Simulation summary

At the HSE06 level, C9H4MnN2O4 (space group P21/c) shows a calculated least direct gap of 3.93 eV.
According to G0W0 from r2SCAN, plus r2SCAN's shift by spin-orbit coupling, hexagonal Zn$_2$Mo$_3$O$_8$ (space group P6$_3$mc) (structure optimized with r2SCAN+U) has a calculated least direct gap of 2.93 eV. When it is measured, the smallest direct gap is 1.9 eV (single crystal, photoelectrochemical photocurrent spectrum).
According to HSE06, tetragonal Zn$_2$AuInS$_4$ (space group I$\bar{4}$2m) has a calculated least direct gap of 1.59 eV, a calculated band gap with spin-orbit coupling of 1.51 eV and a calculated least direct gap with spin-orbit coupling of 1.51 eV.
According to r2SCAN+U, MoUO4 (space group Cmmm, #65) has a calculated least direct gap of 1.16 eV and a calculated band gap with spin-orbit coupling of 1.07 eV.
According to r2SCAN+U, K3MnF6 (space group P21/c) has a calculated least direct gap of 1.77 eV.
At the HSE06 level, monoclinic Hg$_3$SeS$_2$ (space group Cc) shows a calculated least direct gap of 0.14 eV.
According to HSE06, LaMo2SbO9 (space group C2/c) has a calculated least direct gap of 4.37 eV, a calculated band gap with spin-orbit coupling of 4.31 eV and a calculated least direct gap with spin-orbit coupling of 4.36 eV.
At the GW (G0W0 from r2SCAN) level, hexagonal SrNb$_4$O$_{11}$ (space group P6$_3$22) shows a calculated least direct gap of 4.43 eV, a quasiparticle weight at valence top of 0.75, a quasiparticle weight at conduction bottom of 0.78, a calculated band gap with spin-orbit coupling of 4.23 eV and a calculated least direct gap with spin-orbit coupling of 4.39 eV.
At the HSE06 level, Ac3Cu2RhO9 (space group C2/m) shows a calculated least direct gap of 1.15 eV.
At the HSE06 level, AlGeTe (space group R-3m) shows a calculated least direct gap of 1.26 eV and a calculated band gap with spin-orbit coupling of 1.19 eV.
At the HSE06 level, monoclinic CaAuScSe$_3$ (space group P2$_1$/m) shows a calculated least direct gap of 0.20 eV, a calculated band gap with spin-orbit coupling of 0.17 eV and a calculated least direct gap with spin-orbit coupling of 0.17 eV.
At the HSE06 level, Li2La2O2TeSe (space group P4mm) shows a calculated least direct gap of 3.06 eV, a calculated band gap with spin-orbit coupling of 2.79 eV and a calculated least direct gap with spin-orbit coupling of 2.79 eV.
At the HSE06 level, cubic YbS$_2$ (space group Pa$\bar{3}$) shows a calculated least direct gap of 1.82 eV.
According to r2SCAN+rVV10, AuScSe2 (space group R-3m) has a calculated least direct gap of 1.56 eV and a calculated band gap with spin-orbit coupling of 0.65 eV.
At the HSE06 level, monoclinic ZnTi(BO$_3$)$_2$ (space group P2$_1$/c) shows a calculated least direct gap of 4.42 eV and a calculated band gap with spin-orbit coupling of 4.39 eV.
At the r2SCAN+U+rVV10 level, NiSbO(PO4) (space group P-1) shows a calculated least direct gap of 3.40 eV.